First-principles data

copper germanate (P2$_{1}$/c, No. 14) / r²SCAN / computed energy gap: 1.2 eV [expt.: CuGeO3 (orthorhombic chain germanate, Pmma): band gap = 3.5 eV (optical absorption)]
Ru$_{2}$CoAl$_{4}$ (R-3m, No. 166) / optB86b-vdW / computed energy gap: 0.0 eV
MgSc$_{2}$TaN$_{4}$ (P2/m, No. 10) / r²SCAN / computed energy gap: 0.0 eV
HgCd4Te5 (R3m) / HSE06+D3 / computed energy gap: 1.1 eV [expt.: HgCd4Te5 (alloy, F-43m): band gap = 1.05 eV (300 K, optical transmission)]
Ti$_{4}$Te$_{5}$ (P6$_{3}$/mmc, No. 194) / r²SCAN+rVV10 / computed energy gap: 0.0 eV
KGaGeO4 (I-4) / HSE06 / computed energy gap: 5.4 eV
orthorhombic magnesium silicon nitride, 6 GPa / WC / computed energy gap: 4.4 eV [expt.: MgSiN2 (wurtzite-type superstructure, orthorhombic, Pna21) at ambient pressure: band gap = 5.6 eV (powder, X-ray absorption and emission spectroscopy)]
Ti4Rh2Pd3 (C2/m) / r²SCAN / computed energy gap: 0.0 eV
Sc1.958Al0.042O3 (Ia-3), random alloy / HSE06 / computed energy gap: 5.7 eV
Sr$_{4}$HgMn$_{2}$O$_{9}$ (P321, No. 150) / r²SCAN+U / computed energy gap: 2.6 eV
cubic zirconia / HSE06 / computed energy gap: 5.0 eV [expt.: band gap = 5.8 eV (cubic fluorite, indirect)]
tetragonal silver iodide (P4/nmm, No. 129) / r²SCAN+rVV10 / computed energy gap: 1.7 eV [expt.: AgI (wurtzite, P63mc): band gap = 2.8 eV (300 K)]
NdBiO2Cl2 (P4mm) / r²SCANh (remark: 4f levels left out) / computed energy gap: 3.7 eV
TiSnF$_{6}$ (Fm-3m, No. 225) / HSE06 / computed energy gap: 3.9 eV
ScNiAl$_{5}$ (P4/mmm, No. 123) / r²SCAN / computed energy gap: 0.0 eV
KSrLaBr$_{6}$ (P-31c, No. 163) / HSE06 / computed energy gap: 5.6 eV
Ti2Co3Si (P63/mmc) / PBEsol / computed energy gap: 0.0 eV
BaMgAsF (P4/nmm) / r²SCAN+SOC / computed energy gap: 1.9 eV
Sc$_{2}$Pt$_{2}$GeSi$_{3}$ (Cm, No. 8) / HSE06 / computed energy gap: 0.0 eV
NiFe$_{3}$Sb$_{2}$(PO$_{4}$)$_{6}$ (R3, No. 146) / HSE06 / computed energy gap: 1.2 eV
Fr4Mn3F10 (I4/mmm) / r²SCAN+U / computed energy gap: 4.2 eV
Ga$_{2}$AsBi (R3m, No. 160), fixed Ga$_{2}$AsSb cell / HSE06 / computed energy gap: 0.0 eV
GdNi(SO$_{4}$)(OH)$_{3}$ (Pnma, No. 62) / HSE06 / computed energy gap: 5.6 eV
ZrTa$_{2}$VS$_{8}$ (P2/m, No. 10) / LDA / computed energy gap: 0.0 eV